DFT results

With r2SCAN+rVV10 shifted to the HSE06 gap, we obtain for BaP2S6 (C2/c) a direct optical absorption onset E_onset at 1 μm⁻¹ of 3.36 eV, a calculated energy difference ΔE (absorption onset minus band gap) of 0.28 eV, a direct optical absorption onset E_onset at 10 μm⁻¹ of 3.88 eV, an optical absorption coefficient for vertical transitions at a wavelength of 589 nm of 0.00 per μm and an ideal solar cell efficiency η (thickness L = 0.5 μm, direct absorption) of 1.8 %.

Calculations on HfBeO3 (R-3c) (temperature: 300) with Boltzmann equation in r2SCAN yield a κ_l,avg (300 K, phonon BTE, r2SCAN) of 18.68 W/m-K, a κ_lat along the lowest-conductivity axis (T = 300 K, BTE, r²SCAN) of 18.47 W/m-K, an anisotropy factor κ_lat(max)/κ_lat(min) at room temperature from the BTE with the r2SCAN meta-GGA of 1.03, a ⟨Γ/ω⟩ (phonon BTE, r2SCAN, 300 K) of 1.16 % and a proportion of κ_L due to wave-like phonon tunnelling at room temperature (Boltzmann equation, r2SCAN) of 1.53 %.

With r2SCAN+U+rVV10, we obtain for MnCa3Br2Cl6 (C2/m) a formation energy of -2.32 eV atom⁻¹.

Calculations on Rh7Ag (Fm-3m) with PBEsol yield a Hill-averaged Poisson ratio of 0.289, a longitudinal sound speed in the polycrystalline material of 5.961 km s⁻¹, a transverse sound velocity v_t of the polycrystalline aggregate of 3.249 km s⁻¹ and an elastic Debye temperature θ_D of 449.3 K.

Calculations on D03 Fe3Co (Fm-3m) (at 300 K) with r²SCAN yield a 100 × F_cubic/F_harmonic at classical thermal displacements of 11, a % of heat-carrying phonon scattering from 4ph processes of 17 and a percentage contribution of tunneling to thermal conductivity of 1.

With HISS, we obtain for AuSnSbTe3 (P21/m) a calculated band-gap energy of 0.66 eV.

With r2SCAN+rVV10 shifted to the HSE06 gap, we obtain for Ga2BaAs2 (P21/c) a calculated energy difference ΔE (absorption onset minus band gap) of 0.22 eV, a direct optical absorption onset E_onset at 10 μm⁻¹ of 2.16 eV, an optical absorption coefficient for vertical transitions at a wavelength of 589 nm of 6.7 per μm and an ideal solar cell efficiency η (thickness L = 0.5 μm, direct absorption) of 21.7 %.

With r²SCAN, we obtain for the (11-1) facet of fergusonite lanthanum niobate (outermost layer O, subsurface La, from the bulk band edges) a surface electron affinity χ of 1.21 eV.

Calculations on NaHg2GaF8 (P2/m) with r²SCAN yield a ⟨q_Bader⟩(Na) of 0.91 e, a ⟨q_Bader⟩(Hg) of 1.37 e, a ⟨q_Bader⟩(Ga) of 2.20 e and a ⟨q_Bader⟩(F) of -0.73 e.

Calculations on In2IrMg8 (Immm) with r²SCAN yield a compression modulus of 50 GPa.

Calculations on IrScBa2O6 (Fm-3m) with r²SCAN yield a main component V_zz of the EFG tensor at Ba of 0.00 ×10²¹ V/m², a main component V_zz of the EFG tensor at Sc of 0.00 ×10²¹ V/m², a main component V_zz of the EFG tensor at Ir of 0.00 ×10²¹ V/m², a main component V_zz of the EFG tensor at O of 8.00 ×10²¹ V/m², a η_Q(O) of 0.00 and an O quadrupolar coupling constant C_Q (absolute value) of 4.96 MHz.

Calculations on MgSrAsBr (P4/nmm) with optB88-vdW yield an electron effective mass m* of 0.19 mₑ.

With r²SCAN, we obtain for the (001) facet of Mn2Y2Si2C (C2/m) (outermost layer Si, subsurface Y) a mean of the two principal surface stresses (tension positive) of 1.9 N/m.

With HSE06, we obtain for the (010) facet of double perovskite MnCoY2O6 (5.6 Å thick layer) a maximum spin magnetic moment on a single atom of 3.324 μ_B.

Calculations on Zn3Y5 (P4/mmm) with r²SCAN yield a minimum yttrium–zinc bond distance d_min of 3.08 angstrom.

Calculations on NiFe3P2 (Pmc21) with r²SCAN yield a formation energy of -0.32 eV atom⁻¹.

With HSE06, we obtain for neutral Hg_{Tl} in Hg3Tl2Se4 (C2/c) (cell size N_atoms = 36) (remark: doubtful: a missing or small moment may come from starting with too little spin, or none) a calculated width of the largest electronic gap close to E_F of 1.090 eV and a calculated occupied-unoccupied gap of 0.000 eV. In experiments on undoped Hg3Tl2Se4 (C2/c), the optical gap is 1.57 eV (at an unstated temperature).

Calculations on HP-Bi2O3 (P31c) with HSE06 yield a calculated band-gap energy of 2.58 eV. Experimentally, Bi2O3 (α, monoclinic, P21/c) has a band gap of 2.85 eV.

Calculations on Si on Al's site in RbAlSiO4 (Pna21) with DD-RSH-CAM (remark: further charges may be stable) yield an ε(+1/−1) − E_v of 8.40 eV and an E_c − ε(+1/−1) of 0.79 eV.

Calculations on SnMoHf2 (P4/mmm) with r²SCAN yield an unscreened plasma frequency of 3.77 eV, a root-mean-square Fermi velocity of 5.28 ×10⁵ m/s, a ρ_0 × λ of 19.8 ×10⁻¹⁶ Ω m², a min. plasma freq. of 3.57 eV, a largest intraband plasma frequency of 4.15 eV and a resistivity–mean free path product along the best axis of 16.6 ×10⁻¹⁶ Ω m².

With PBEsol, we obtain for Mg2GeSiP4 (I-4) an electron effective mass m* of 0.40 mₑ.

Calculations on NpNaRbF6 (P-31c) with r2SCAN+U yield a VBM offset between the two spin channels of 2.71 eV and a conduction band edge splitting ΔE_c between spin channels of 0.25 eV.

With r²SCAN, we obtain for Ga_{Ge} (4-fold site) in IrBaGe3 (I4mm) (substitution level 1/15) a mean density of states in a window of roughly ±0.4 eV centred on E_F of 0.424 states/eV per atom.

Calculations on F-43m SiGe(110) on F-43m GaAs(110) with r2SCAN+rVV10 with HSE06 band edges (remark: not checked against measurements) yield an E_v(SiGe) - E_v(GaAs) of 0.22 eV and an E_c(SiGe) - E_c(GaAs) of -0.08 eV.

With r²SCAN, we obtain for Co2Ru2TiHfSc2 (P4mm) (applied [001]–[110] shear of +1.12%) a mean density of states in a window of roughly ±0.2 eV centred on E_F of 0.391 states/eV per atom, a spin polarization near the Fermi level of 38.99 %, a maximum spin magnetic moment on a single atom of 1.241 μ_B, an energy difference ΔE with respect to the unstrained lattice of 0.404 meV/atom and a shear stress component of 0.767 GPa.

Calculations on the (100) facet of Cu3NiCo3 (I4mm) (6.2 Å thick layer) with PBEsol yield an average nearest-neighbor distance ⟨d_NN⟩ of 2.385 angstrom, a z_max − z_min of the slab's atomic positions of 4.926 angstrom and a minimum nearest-neighbour distance of 2.314 angstrom.

With WC, we obtain for zinc-blende boron phosphide (F-43m) a formation energy of -0.46 eV atom⁻¹. In experiments on BP (F-43m), the formation enthalpy is -115 kJ/mol (from β-rhombohedral boron and white phosphorus, at 298 K, by fluorine combustion calorimetry).

With HSE06 + SOC, we obtain for holes in antipolar orthorhombic zirconium dioxide a (PF/τ)_max (300 K) of 13 ×10¹⁰ W/(m K² s), a (PF/τ)_max (600 K) of 24 ×10¹⁰ W/(m K² s) and a (PF/τ)_max (900 K) of 33 ×10¹⁰ W/(m K² s).

With r²SCAN, we obtain for ZnPd3Sr2Si4 (C222) an a-axis length of 6.033 angstrom, a unit-cell parameter b of 6.038 angstrom and a c-axis length of 10.18 angstrom.

Calculations on BiSc3Sb2 (C2/c) with r2SCAN+rVV10 yield a real part of the dielectric function at 633 nm of 8.4 and an imaginary relative permittivity (2nk) at 633 nm of 17.

With r2SCAN+rVV10 shifted to the HSE06 gap, we obtain for Si2C3H6Cl4 (P-1) a direct optical absorption onset E_onset at 1 μm⁻¹ of 6.82 eV, a calculated energy difference ΔE (absorption onset minus band gap) of 0.25 eV, a direct optical absorption onset E_onset at 10 μm⁻¹ of 7.70 eV, an optical absorption coefficient for vertical transitions at a wavelength of 589 nm of 0.00 per μm and an ideal solar cell efficiency η (thickness L = 0.5 μm, direct absorption) of 0.0 %.

With r²SCAN, we obtain for AlAu4Ag (Cmmm) an atomic volume of 18.0 Å^3/atom.